{"formula": "Ba3Sn2P4", "sg": "P21/c", "case": "Si on P's site, site 4e at 0.47 0.07 0.28", "xc": "hybrid DFT (HSE06)", "(0/+1) charge transition level above the VBM [eV]": 0.05, "donor ionization energy (0/+1) [eV]": 1.30, "acceptor ionization energy (-1/0) [eV]": 0.57, "(-1/0) charge transition level below the CBM [eV]": 0.78}
{"formula": "SrTaN2", "sg": "R-3m", "case": "on the lattice of CaTaN2", "xc": "HISS", "DOS within ~0.2 eV of EF [states/eV per atom]": 0.253, "avg. Fermi velocity vF [10⁵ m/s]": 7.303}
{"formula": "PbBPO5", "sg": "P3121", "case": "+1.2% biaxial strain in the (10-10) plane", "xc": "DFT (r2SCAN)", "atomic volume [Å³/atom]": 12.1, "observed": "unstrained PbBPO5 (P3121): volume 11.55 Å³/atom (diffraction)"}
{"formula": "As1 P1 Sn1 Zn1", "sg": "#24", "case": "hole carriers", "xc": "HSE06 with spin–orbit coupling", "(PF/τ)_max (300 K, abs(S) ≥ 100 μV/K) [×10¹⁰ W/(m K² s)]": 7.9, "(PF/τ)_max (600 K, abs(S) ≥ 100 μV/K) [×10¹⁰ W/(m K² s)]": 33}
{"formula": "bilayer with PtTeSe on top of ZrSSe", "xc": "r2SCAN+rVV10 with HSE06 band edges", "remark": "this method failed a lab check: barrier for holes", "Ev(ZrSSe) - Ev(PtTeSe) [eV]": -0.619}
{"formula": "La3 Se6 Y2", "sg": "#166", "xc": "r2SCAN+rVV10", "reflectance (λ = 450 nm) [%]": 19, "reflectance (λ = 550 nm) [%]": 18, "reflectance (λ = 633 nm) [%]": 13, "reflectance (λ = 650 nm) [%]": 12}
{"formula": "thorium nitride bromide", "sg": "#129", "xc": "r2SCAN+rVV10", "B0 [GPa]": 60}
{"formula": "Ni1 Ti4 Zn1", "sg": "#123", "xc": "DFT (r2SCAN)", "SC gap [meV]": 0.088, "London magnetic penetration depth [nm]": 71, "superconducting coherence length [nm]": 510, "phonon-enhanced Sommerfeld coefficient [mJ/(K² mol of formula units)]": 14, "spin-summed density of states at the Fermi energy [per eV per atom]": 0.68, "ħω_p [eV]": 3.3}